Computed values

1. K2NaOI (P4/mmm): rSCAN (remark: doubtful: it includes the strain energy of another functional's geometry) formation energy -1.5 eV/atom
2. MnCrS4 (P2/m): r2SCAN with spin–orbit coupling spin magnetisation 0.57 T
3. SrPtSn2 (P2_1/m): DFT-r2SCAN absorption of a small sphere in water (400 to 700 nm) 19 μm²/μm³, absorption of a small sphere in water (700 to 1350 nm) 9.5 μm²/μm³
4. MnP-type iron monoarsenide: DFT-r2SCAN sunlight absorbed by an opaque piece 45 %, daylight through a 10 nm film 17 %, width of hyperbolic range 0.00 eV, mean interband ε2 from 800 to 2500 nm 33
5. RbBr6Cl (P1): r2SCAN+rVV10 electron mass (at 22° from the normal to the bc plane) 6.6 m_e, electron mass (at 18° from [1−1−1]) 16 m_e
6. ScHf3Pt2(110) surface (Pmc2_1), 7.9 Å film: DFT-HSE06 (remark: doubtful: it includes the strain energy of another functional's geometry) surface energy 2.2 J/m2
7. indium sesquiselenide (In2Se3) (Cc): r2SCAN+rVV10 with HSE06 band edges p type limit above valence band 0.12 eV, n type limit below conduction band -0.58 eV
8. Mg5Ga2–β-Ga2O3 (010) interface: DFT-r2SCAN interface energy -0.91 J/m²
9. Mn4CoPtNi4 (P4/m): r2SCAN+rVV10 (remark: not the ground state; doubtful: it relaxed to a cell whose proportions differ from the given one's by over 8%; without LO-TO splitting) highest zone-center phonon 303 cm-1
10. Y3ScO6 (R-3): DFT-r2SCAN volume 14 Å³/atom
11. LaScSe3 (Pnma): r2SCAN+rVV10 (remark: without LO-TO splitting) highest zone-center phonon 312 cm-1
12. ordered CdTe0.25Se0.75 (R3m), vacant Cd site, site 3a at 0 0 0: DFT-HSE06 (remark: further charges may be stable) transition level above valence band (-1/-2) 0.82 eV, transition level below conduction band (-1/-2) 0.10 eV
13. NpCr2Ge2 (Immm): DFT-r2SCAN largest spin moment within a sphere 3.72 μB
14. Na3MnCr2S6 (C2/m): DFT-r2SCAN mean spins with what they induce (Mn) 4 μB, mean spins with what they induce (Cr) 3 μB
15. CuZn3InS5 (P1), S-site N, site 1a at 0.37 0.41 0.8: DD-RSH-CAM (remark: further charges may be stable) transition level above valence band (0/-1) 1.46 eV, transition level below conduction band (0/-1) 1.43 eV
16. RuH (Fm-3m), (110) surface, 8.4 Å film: DFT-PBEsol work function 4.5 eV
17. Co3Rh2Ga8 (Cmmm): DFT-r2SCAN resistivity times mean free path along worst axis 21.7 ×10⁻¹⁶ Ω m²
18. HfTiS4 (C2/m), (100) surface, ending in 2 S over HfTi: r2SCAN+rVV10 outer atoms move out from slab middle (S) 0.01 Å
19. NiCuAu (Cmcm): DFT-r2SCAN states at the Fermi level per eV per atom of its element (Ni 3d) 1.05, states at the Fermi level per eV per atom of its element (Cu 3d) 0.13, states at the Fermi level per eV per atom of its element (Au 5d) 0.14
20. Fe4ZnN (C2/c): DFT-r2SCAN mean Bader basin volume (Fe) 11.3 Å³, mean Bader basin volume (Zn) 13.1 Å³, mean Bader basin volume (N) 8.6 Å³
21. Ta (Im-3m): DFT-r2SCAN mean linear thermal expansion (100 K) 5.1 ppm/K, mean linear thermal expansion (200 K) 6.2 ppm/K, mean linear thermal expansion (300 K) 6.5 ppm/K, mean linear thermal expansion (400 K) 6.6 ppm/K, mean linear thermal expansion (500 K) 6.7 ppm/K, mean linear thermal expansion (700 K) 6.8 ppm/K [experiment: linear thermal expansion coefficient 6.6 10⁻⁶/K (293 K, selected literature value)]
22. CuAgCdSiS2Te2 (C2): DFT-PBEsol formation energy -0.3 eV/atom
23. black arsenic: r2SCAN+rVV10 highest mode slope 1.6 cm-1/GPa, highest mode Gruneisen parameter 0.15, least Gruneisen parameter of modes from 50 cm-1 -3.9, bulk modulus 27 GPa [experiment: As (R-3m): bulk modulus 59 GPa]
24. CdBr (R-3m), temperature: 300: r2SCAN+rVV10 lattice thermal conductivity in its best direction at 300 K by the Boltzmann equation in r2SCAN 1.59 W/(m K), mean lattice thermal conductivity with one isotope of each element at 300 K by the Boltzmann equation in r2SCAN 1.28 W/(m K), share of the heat-carrying phonons' scattering that is by four-phonon collisions at 300 K by the Boltzmann equation in r2SCAN 26.0 %, free path beyond which half of the heat is carried at 300 K by the Boltzmann equation in r2SCAN 17.2 nm, lattice thermal conductivity along a at 300 K by the Boltzmann equation in r2SCAN 1.59 W/(m K), lattice thermal conductivity along b at 300 K by the Boltzmann equation in r2SCAN 1.59 W/(m K)